First-principles data

* BaSr2SnSe4 in Imma, orthorhombic: r²SCAN+rVV10 E_form -1.86 eV/atom
* TbOCl in P4/nmm, (001) surface, ending in Cl over Tb, from the bulk band edges: HSE06 (remark: 4f levels left out) surface IP 8.36 eV
* H in Pa-3, cubic, under 4 GPa pressure: vdW-DF (remark: without LO-TO splitting) highest phonon wavenumber at q = 0 (without LO–TO splitting) 4406 cm^-1; vs lab value: H2 (P63/mmc) at ambient pressure: highest zone-centre phonon = 4150 cm⁻¹ (coherent Raman spectroscopy of the Q1(0) vibron)
* Hf3S2SeTe3 in P31m, trigonal, 2D slab, layer number N = 1: rVV10 cleavage energy E_cl 0.38 J m-2
* NbRhTe2 in P21/c: r²SCAN+rVV10 N_4d(E_F) of Rh in states/(eV·Rh atom) 0.43, N_4d(E_F) of Nb in states/(eV·Nb atom) 0.44, N_5s(E_F) of Te in states/(eV·Te atom) 0.006, N_5p(E_F) of Te in states/(eV·Te atom) 0.18
* Ra4Ba4PtHf7O24 in P-43m, cubic: the Bethe-Salpeter equation (on r²SCAN's bands) BSE binding energy of the lowest singlet exciton 1.218 eV, E(S_1) − E(T_1) 375.0 meV
* Ni3AsSe in Pmc21, orthorhombic: r²SCAN avg. Bader vol. (Ni) 11.6 Å^3, avg. Bader vol. (As) 17.2 Å^3, avg. Bader vol. (Se) 21.7 Å^3
* Cu2ZrTe2Se in C2/m, (100) surface, ending in Cu over TeSe, from the bulk band edges: r²SCAN surface IP 4.57 eV